Simulation summary

crystal  symmetry  system  method  remark  result  experiment
PrCl2F  P6_3/mmc  -  r²SCAN  -  Fröhlich coupling constant αh 4.4; dimensionless Fröhlich coupling strength for conduction electrons 4.2  -
IrGaSn  I4/mmm  -  r²SCAN  -  mean atoms-in-molecules (AIM) charge on Ir -1.27 e; mean atoms-in-molecules (AIM) charge on Ga 0.54 e; mean atoms-in-molecules (AIM) charge on Sn 0.74 e  -
Mg3ZnO4  Pm-3m  point defect O_i, in the growth that favours it most  r2SCAN with HSE06 band edges  further charges may be stable  formation energy (EF = Eg/2) 3.55 eV  -
ScMnC  C2/m  -  r²SCAN  -  minimum Mn–C interatomic distance 1.96 Å; minimum Sc–C interatomic distance 2.45 Å  -
barite-type SrSO4  -  -  r2SCAN shifted to the HSE06 gap  -  threshold energy for direct absorption of 1 per micrometer 8.87 eV; calculated E_onset − Eg 0.78 eV; threshold energy for direct absorption of 10 per micrometer 9.29 eV; direct optical absorption coefficient α at λ = 589 nm 0.00 per μm; ideal solar cell efficiency for a 0.5 μm thick absorber with direct absorption only 0.0 %  -
α-Ti  -  -  GGA-PBEsol  doubtful  bulk resistivity at room temperature 54 micro-ohm cm  resistivity = 39 μΩ cm (polycrystal, 273 K, handbook value)
CrMnRhGe  F-43m  -  r²SCAN  -  magnetization 0.33 T; electron spin polarisation at εF -48 %  -
Sb2Se3  Pnma  -  r2SCAN with the gap of HSE06, with independent particles  -  largest principal value of the long-wavelength refractive index n∞ 4.40; single-oscillator energy E0 2.8 eV  -
CaLaAsTe  R3m  -  r2SCAN+rVV10  -  conduction-band effective mass parallel to the ab plane 0.38 m_0; c-axis electron effective mass 0.37 m_0  -
Na2NiRhF8  Cmmm  -  r2SCAN+U  -  mean Ni spin magnetic moment including the spin polarization it induces 2 μ_B; mean Rh spin magnetic moment including the spin polarization it induces 1 μ_B  -
MnAu4Zn5  P4/mmm  -  r²SCAN  -  magnetic moment 0.0 μB/atom  -
Ca3Ag2Ge2  Pbcm  -  r²SCAN  -  enthalpy of formation -0.5 eV/atom  -
ScNbV4In2  P4/mmm  j: 0.5, double counting: fixed, bands: r2scan, kelvin: 600  r2SCAN+DMFT at 600 K with J = 0.5 eV and a fixed double counting, paramagnetic  -  calculated paramagnetic-phase band gap from dynamical mean-field theory 0.0 eV; m*/m_DFT from DMFT 1.48; Sommerfeld coefficient γ per formula unit from DMFT 33.1 mJ/(mol K²); largest long-lived local moment along one axis in paramagnetic DMFT 0.62 μ_B; max. local √⟨m_z²⟩ (DMFT) 1.98 μ_B  -
C10H13BrO4S  P-1  -  r²SCAN  -  r2SCAN gap without SOC 3.75 eV  -
Y12Co5Ga  Immm  -  r²SCAN  -  enthalpy of formation -0.1 eV/atom  -
FeGaGe  Fddd  -  r²SCAN  -  EFG tensor eigenvalue Vzz for Ge -14.7 ×10²¹ V/m²; η of the EFG at Ge 0.40; Ge NQCC (absolute value) 69.4 MHz; highest-frequency Ge NQR line 11.4 MHz  -